First-principles data

| Crystal | Space group | System | Theory | Result | experiment |
|---|---|---|---|---|---|
| Ba3Nd2Y2O9 | R32 | - | r2SCAN meta-GGA | energy of formation -3.38 eV/atom | - |
| VOBr2 | Imm2 | double counting: following, kelvin: 600 | PBEsol+DMFT at 600 K | magnetic ions' share of the states at the poorer edge of that gap 77 % | - |
| NOI | Pnma | - | r2SCAN+D4 | calculated band gap 1.41 eV | - |
| WGeC2 | P3m1 | on the lattice of WSiC2 | DFT-LDA | density of states within about 0.2 eV of the Fermi level 0.218 states/eV per atom; mean Fermi velocity 5.443 10⁵ m/s | - |
| ordered Hf0.5Ti0.5O2 | P-4m2 | - | GW (G₀W₀@PBE) | calculated band gap 3.89 eV | Hf0.5Ti0.5O2 (orthorhombic, Pbcn): optical gap = 3.42 eV (film, as deposited, indirect allowed transition, XPS Hf:Ti 0.48:0.52, optical absorption) |
| TlPbTe2Cl2 | P4mm | - | optB86b-vdW | energy of formation -0.75 eV/atom | - |
| cubic BAs | - | +0.75% biaxial strain in the (001) plane | PET-OMAD-S (machine-learned potential) | volume 13.8 Å³/atom | unstrained BAs (F-43m): volume = 13.63 Å³/atom (diffraction) |
| MgAl2H8 | P1 | - | vdW-DF-cx | calculated band gap 3.17 eV | - |